The measured first ionization energy of actinium is 519 kJ/mol. Thorium's first ionization energy is 609 kJ/mol.